| Compound | Space group | System | Method | Result | experiment |
|---|---|---|---|---|---|
| Na2Ta4W5H11 | P2/m | - | DFT (r2SCAN) | theoretical density 12.17 g/cc; crystal binding energy relative to isolated atoms 4.67 eV per atom; Fermi-level density of states 0.17 per eV per atom | - |
| hcp Cd | - | - | revPBE+D3(BJ) | density of states within about 0.2 eV of the Fermi energy 0.246 states/eV per atom; average electron speed at the Fermi level 13.13 10⁵ m/s; isotropically averaged Drude plasma energy 8.019 eV; ħω_p,ab 7.615 eV; intraband plasma frequency ω$_{p}$ (E ∥ c) 8.770 eV; directionally averaged resistivity–mean free path product 11.95 10⁻¹⁶ Ω m² | - |
| In$_{2}$GaP$_{2}$As | P3m1, trigonal | - | DFT (LDA) | volume per atom 24 Å^3/atom | - |
| CsNbO$_{3}$ | P$\bar{1}$, triclinic | - | r²SCAN+rVV10 | average sound velocity v$_{m}$ 1.93 km s⁻¹; maximum sound velocity over all directions 4.61 km s⁻¹; slowest speed of sound in any crystal direction 1.08 km s⁻¹; polycrystalline acoustic impedance 15.7 MRayl; κ$_{min}$ (Cahill, 300 K) 0.51 W/(m K) | - |
| Na$_{3}$WO$_{4}$Cl | P4/nmm, tetragonal | - | DFT (PBE) | theoretical density 3.74 g/cc; E$_{compound}$ − E$_{competing}$ phases -11 meV per atom; crystal binding energy relative to isolated atoms 4.95 eV per atom | - |
| Ta$_{4}$VSi$_{3}$ | I4/mcm, tetragonal | spin polarization neglected | DFT (PBE) | volume per atom 15 Å^3/atom | - |
| CaCe(AsO4)2 | I-4m2 | - | hybrid DFT (HSE06) | calculated E$_{g}$ (direct) 3.32 eV | - |
| CaPt$_{4}$Si$_{3}$ | P4/mmm, tetragonal | - | DFT (r2SCAN) | theoretical density 11.34 g/cc; crystal binding energy relative to isolated atoms 5.75 eV per atom; Fermi-level density of states 0.50 per eV per atom | - |
| ThIrC$_{6}$ | P6/mmm, hexagonal | - | r²SCAN+rVV10 | volume per atom 12 Å^3/atom | - |
| Al$_{2}$SnSiSe$_{6}$ | P1, triclinic | - | hybrid DFT (HSE06) | calculated E$_{g}$ (direct) 3.20 eV | - |
| SnBr$_{2}$ | P6$_{3}$/m, hexagonal | - | r²SCAN+rVV10 | net spin moment 0.0 μB per atom | - |
| Cs3TlBr4 | Pmm2 | - | r²SCAN+rVV10 | volume per atom 37 Å^3/atom | - |
| CaHg$_{2}$B$_{6}$O$_{12}$ | C2, monoclinic | - | HSE06, of the electrons alone, at long wavelengths | refr. index 1.665; birefringence 0.228 | - |
| Ca$_{3}$SnS$_{4}$ | Pmn2$_{1}$, orthorhombic | - | hybrid DFT (HSE06) | calculated E$_{g}$ (direct) 1.46 eV | - |
| SnHfO$_{4}$ | Cmmm, orthorhombic | - | DFT (PBEsol) | volume per atom 12 Å^3/atom | - |
| LiCuAl5 | P4/mmm | - | r²SCAN, from the optical spectrum | Drude plasma frequency 6.88 eV | - |
| tetragonal cerium copper germanide (CeCu2Ge2) | I4/mmm, #139 | - | DFT (PBE) | maximum on-site magnetic moment 0.65 μB; saturation magnetization 0.00 T; absolute spin polarisation at the Fermi level 0.0 %; energy by which FM order is favored over the best competing order -7 meV per magnetic atom | ordered moment = 1.04 μB (tetragonal, single crystal, for Ce, 1.5 K, neutron diffraction) |
| BeCdSi$_{2}$P$_{4}$ | I$\bar{4}$2m, tetragonal | - | DFT (PBE) | volume per atom 19 Å^3/atom | - |
| L12 Pd3Pt | Pm-3m | - | DFT (PBEsol) | Hill shear modulus 58.54 GPa; modulus of elasticity (Hill average) 161.7 GPa; largest normal-mode wavenumber at the simulation cell's Brillouin-zone center 223.5 cm^-1; ΔH$_{mix}$ from the Fm$\bar{3}$m end members Pd and Pt -22.41 meV per atom; Poisson's ratio (Hill) 0.381; polycrystalline P-wave velocity 4.571 km s⁻¹ | - |
| Na$_{3}$YF$_{6}$ | P$\bar{1}$, triclinic | - | r²SCAN, an upper bound | ferroelectric double-well depth 0.0 meV per atom; barrier height ΔE for switching the polarization from +P to −P 0.0 meV per atom | - |
| ThSi$_{2}$N$_{4}$ | I$\bar{4}$, tetragonal | - | DFT (r2SCAN) | theoretical density 6.22 g/cc; crystal binding energy relative to isolated atoms 6.35 eV per atom | - |
| CsKP$_{3}$ | Fmmm, orthorhombic | - | LAK | theoretical density 2.79 g/cc; E$_{compound}$ − E$_{competing}$ phases 8 meV per atom | - |
| K$_{2}$MgHg$_{7}$ | P4/mbm, tetragonal | - | DFT (r2SCAN) | theoretical density 8.96 g/cc; E$_{compound}$ − E$_{competing}$ phases 67 meV per atom; crystal binding energy relative to isolated atoms 0.85 eV per atom; Fermi-level density of states 0.40 per eV per atom | - |
| Mg$_{3}$S$_{2}$ | R32, rhombohedral | - | DFT (PBEsol) | lowest q = 0 optical phonon frequency ν$_{opt}$ (minus sign if imaginary) 41.21 cm^-1 | - |
| CaBiH | P4/nmm, tetragonal | - | DFT (r2SCAN) | theoretical density 5.67 g/cc; crystal binding energy relative to isolated atoms 2.76 eV per atom; Fermi-level density of states 0.22 per eV per atom | - |
| USn2Bi | P4/mmm | - | DFT (r2SCAN) | maximum on-site magnetic moment 2.62 μB; saturation magnetization 0.00 T; absolute spin polarisation at the Fermi level 0.0 %; energy by which FM order is favored over the best competing order -130 meV per magnetic atom | - |
| InAl$_{3}$P$_{2}$As$_{2}$ | Pm, monoclinic | biaxially strained by +0.8% in the (001) plane | DFT (PBE) | lowest q = 0 optical phonon frequency ν$_{opt}$ (minus sign if imaginary) 52.11 cm^-1 | - |
| Ca–O complex in Al$_{8}$Ga$_{28}$N$_{36}$ | - | - | VASP (PBE+U) | energy level above the valence-band maximum (VBM) 0.3871 eV; base-10 logarithm of the hole capture coefficient -6.82 cm³/s; temperature of the DLTS peak 188 K; energy of the luminescence band 2.82 eV | - |
| cubic elpasolite Cs$_{2}$NaFeF$_{6}$ | - | - | DFT (PBE) | volume per atom 18 Å^3/atom | volume = 16.68 Å³/atom (diffraction) |
| Ga$_{2}$AlP$_{2}$Sb | I$\bar{4}$m2, tetragonal | - | revTPSS | directionally averaged hole effective mass (harmonic mean) 0.184 m₀ | - |
| Ga$_{4}$GeSiS$_{4}$ | P3m1, trigonal | - | r²SCAN+D4 | formation energy -0.6 eV per atom | - |
| Sr$_{2}$BC$_{2}$N(CN$_{2}$) | R3m, rhombohedral | - | DFT (r2SCAN) | net spin moment 0.0 μB per atom | - |